{"compound": "tetragonal Pd6SnTe2", "space_group": "#107", "system": "(100)-oriented surface, 4.0 Å slab", "method": "MACE-MPA-0 (machine-learned potential)", "surface formation energy [J m⁻²]": 0.83}
{"compound": "hexagonal Nd (0001) with a tetragonal FePt (001) overlayer", "method": "r2SCAN+rVV10", "work of separation [J m⁻²]": 3.73, "smallest cross-interface atomic separation [Å]": 2.72, "contact potential difference (CPD) [eV]": 1.78}
{"compound": "TmAgSe2", "space_group": "P212121", "system": "at 300 K", "method": "r²SCAN", "lattice contribution to the thermal conductivity [W m-1 K-1]": 0.86, "κ_L (isotopically pure) [W m-1 K-1]": 0.86, "lattice thermal conductivity of a polycrystal with 100 nm grains [W m-1 K-1]": 0.66, "lattice thermal diffusivity [mm²/s]": 0.51, "volumetric specific heat at constant volume [MJ/(m³ K)]": 1.67, "C_v-weighted anharmonic phonon linewidth as % of frequency": 5.6}
{"compound": "monoclinic Li3Pb2US6", "space_group": "#12", "method": "r2SCAN shifted to the HSE06 gap", "theoretical energy difference ΔE (absorption onset minus band gap) [eV]": 0.38, "direct absorption edge (α = 10 μm⁻¹) [eV]": 3.06, "α at 589 nm (direct transitions only) [per μm]": 0.00, "η_max of an ideal 0.5 μm thick solar cell (direct transitions only) [%]": 12.5}
{"compound": "tetragonal BaAu6Sn2", "space_group": "#123", "system": "119Sn nuclear gamma resonance (NGR) spectrum", "method": "r²SCAN", "Sn IS vs. CaSnO3 or SnO2 [mm/s]": 1.85, "electric quadrupole splitting at the tin nucleus [mm/s]": -0.64, "electric field gradient V_zz at Sn [×10²¹ V/m²]": 7.70, "EFG asymmetry parameter η at the Sn site": 0.00}
{"compound": "Ac2CdRuO6", "space_group": "P21/c", "method": "r²SCAN", "Ru quadrupolar coupling magnitude [MHz]": 190, "highest zero-field quadrupole resonance frequency of the Ru nuclei [MHz]": 52.9}
{"compound": "PdCuO2", "space_group": "R-3m", "method": "AM05", "average DOS within approximately ±0.4 eV of the Fermi level [states/eV per atom]": 0.747}
{"compound": "orthorhombic Co2Al", "space_group": "#65", "method": "r2SCAN with spin–orbit coupling", "magnetization due to electron spin [T]": 0.95}
{"compound": "hexagonal antiperovskite Ba3SbN", "space_group": "#194", "system": "Ba vacancy", "method": "r2SCAN+rVV10 with HSE06 band edges", "unpaired-spin count for q = +1": 1, "unpaired-spin count for q = 0": 0.00, "unpaired-spin count for q = -2": 0.00}
{"compound": "ilmenite-type CoTiO3", "method": "PBE+D3", "remark": "D3 may have made this false", "V/N [Å³ per atom]": 10.2, "lab value": "volume = 10.31 Å³/atom (diffraction)"}
{"compound": "tetragonal Zr3Sc2Zn", "space_group": "#123", "method": "HSE06", "lowest zone-center optical phonon frequency (negative if imaginary) [1/cm]": 76.70}
{"compound": "Ba2AgPO6", "space_group": "I4/m", "method": "SevenNet-l3i5 (machine-learned potential)", "remark": "doubtful: it relaxed to a cell whose proportions differ from the given one's by over 8%", "lowest zone-center optical phonon frequency (negative if imaginary) [1/cm]": -122.6}
{"compound": "orthorhombic ZnGaON", "space_group": "#26", "method": "r²SCAN", "electron DOS effective mass [m_0]": 0.19, "effective density of states for electrons at T = 300 K [cm⁻³]": 2e+18, "energy of the next conduction band above the lowest one [eV]": 3.30, "hole effective mass m_h* [m_0]": 1.4, "DOS effective mass m*_DOS (holes) [m_0]": 2.0, "effective density of states at the valence band edge at 300 K [cm⁻³]": 6.9e+19}
{"compound": "anatase-type TaON", "method": "DD-r2SCANH with spin-orbit coupling", "theoretical band-gap energy [eV]": 2.92, "lab value": "TaON (P21/c): band gap = 2.37 eV (powder, optical)"}
{"compound": "SrLaCuSe2S", "space_group": "Cmcm", "method": "r2SCAN and r2SCAN+rVV10", "highest infrared-active longitudinal optical mode frequency [1/cm]": 293}
{"compound": "orthorhombic Pb3Y2Sn3S12", "space_group": "#26", "method": "r²SCAN", "effective mass of electrons [m_0]": 0.40}
{"compound": "monoclinic Pb3TiO5", "space_group": "#4", "method": "r²SCAN", "high-frequency dielectric constant": 5.03, "ionic permittivity": 13.8, "refraction index": 2.24, "Δn": 0.091, "below-bandgap Fresnel reflectance": 0.147, "α_el [Å³ per formula unit]": 22.2}
{"compound": "cubic Nb3Fe3H", "space_group": "#227", "system": "double counting: fixed, bands: pbesol, kelvin: 600", "method": "PBEsol+DMFT at 600 K with a fixed double counting", "magnetic-ion character at the poorer band edge in DMFT, set to 0 if gapless or if a wide band determines the gap [%]": 0.00}
{"compound": "tetragonal Cu2AlSi2", "space_group": "#129", "system": "(112)-oriented surface", "method": "r²SCAN", "workfunction [eV]": 4.58}
{"compound": "orthorhombic In2Se3", "space_group": "#44", "system": "In on the Se site, 2a (0, 0, 0.28)", "method": "r2SCAN+rVV10 with HSE06 band edges", "remark": "further charges may be stable", "transition level (1-/1+) above E_v [eV]": 1.08, "transition level (1-/1+) below E_c [eV]": 0.05}
{"compound": "triclinic C17H17ClN2O3", "space_group": "#2", "system": "Cl vacancy", "method": "r2SCAN+rVV10 with HSE06 band edges", "remark": "Its formation energy is below zero at every Fermi level, so either the crystal takes up this defect in bulk, or a competing phase that would limit it isn't listed", "zero-phonon line energy E_ZPL for capture of a hole by the defect with charge -1 [eV]": 2.35, "Franck-Condon shift d_FC for capture of a hole by a center of charge -1 [eV]": 0.38, "avg. phonon energy (h⁺ capture at q = -1) [meV]": 138, "crossing-point barrier for nonradiative multiphonon hole capture by the center in charge state -1 [eV]": 2.52, "PL peak position for radiative hole capture by the -1 charge state [eV]": 1.96, "PL band width W(300 K) for hole capture by the -1 state [eV]": 0.54}
{"compound": "orthorhombic Na2SiO3", "space_group": "#36", "method": "r²SCAN", "remark": "signs depend on the cell's orientation", "piezoelectric modulus d15 [pC/N]": 2.7, "piezoelectric modulus d24 [pC/N]": 1.9, "piezoelectric modulus d31 [pC/N]": 1.3, "piezoelectric modulus d32 [pC/N]": 3.1, "piezoelectric modulus d33 [pC/N]": -5.7}
{"compound": "full-Heusler MnCo2Sn", "method": "WC", "average DOS within approximately ±0.4 eV of the Fermi level [states/eV per atom]": 0.428, "electron spin polarization in an energy window around E_F [%]": 53.35, "maximum site-projected spin moment [Bohr magnetons]": 3.029, "lab value": "ordered moment = 3.6 μB (L2_1, for Mn)"}
{"compound": "tetragonal Cr2B", "method": "r²SCAN", "hyperbolic bandwidth [eV]": 0.00, "mean interband ε″ (800–2500 nm)": 39}
{"compound": "orthorhombic TiZn4", "space_group": "#74", "method": "r²SCAN", "shear modulus [GPa]": 49, "elastic modulus [GPa]": 128}
{"compound": "tetragonal Sm2O2Te (102) with a fcc Au (110) overlayer, coincidence cell 3", "method": "r2SCAN+rVV10", "remark": "this method failed a lab check: work of separation", "work of separation [J m⁻²]": 1.24}
{"compound": "PdAu3", "space_group": "Pmm2", "system": "neutral Pd vacancy, 32-atom cell", "method": "r²SCAN", "mean outward relaxation of the nearest neighbours around the defect [Å]": -0.030, "maximum displacement of a host atom from its unrelaxed position [Å]": 0.044}
{"compound": "monoclinic SrCa2SnSe4", "space_group": "#10", "method": "r2SCAN+rVV10", "electron effective mass along b [m_0]": 0.24, "m_e* (9° from c*) [m_0]": 0.35, "electron mass 9° off the a-axis [m_0]": 0.91}
{"compound": "tetragonal Ba3SiO5 (112) covered by orthorhombic Ca2Ge (011)", "method": "r2SCAN+rVV10 with HSE06 band edges", "valence-band edge of the film above that of the substrate [eV]": 3.99, "conduction-band edge of the film above that of the substrate [eV]": -0.26}
{"compound": "monoclinic Sn3F8", "space_group": "#14", "method": "r2SCAN+rVV10", "energy of exfoliation [meV/Å²]": 20.6}
{"compound": "monoclinic Hg2Ge2As3P", "space_group": "#5", "system": "temp. 300 K", "method": "r2SCAN+rVV10", "remark": "metallic, and in good metals electrons carry most of the heat; the lattice part leaves out scattering by electrons, so may be too high", "lattice contribution to the thermal conductivity [W m-1 K-1]": 1.3, "κ_L (isotopically pure) [W m-1 K-1]": 1.3, "lattice thermal conductivity of a polycrystal with 100 nm grains [W m-1 K-1]": 0.87, "lattice thermal diffusivity [mm²/s]": 0.80, "volumetric specific heat at constant volume [MJ/(m³ K)]": 1.60, "C_v-weighted anharmonic phonon linewidth as % of frequency": 2.3}
{"compound": "kagome-staircase Ni3V2O8", "method": "r2SCAN+U", "θ_CW [K]": 2.7, "lab value": "Curie-Weiss temperature = -30 K (kagomé staircase)"}